First-principles data

crystal & symmetry & case & theory & remark & theoretical E_gap [eV] & experiment \\
\hline
SrAgBi & P63mc & - & r2SCAN meta-GGA & - & 0.00 & - \\
rhombohedral GaS & No. 166 & pressurized to 2 GPa & HSE06+D3 & - & 2.22 & GaS (3-layer polytype, R-3m): band gap = 2.55 eV (film, room-temperature photoluminescence) \\
Y2TiTe4 & C2/m & - & HSE06 hybrid DFT & - & 1.08 & - \\
orthorhombic TmCuB5O10 & No. 72 & - & HSE06 hybrid DFT & 4f levels left out & 4.40 & - \\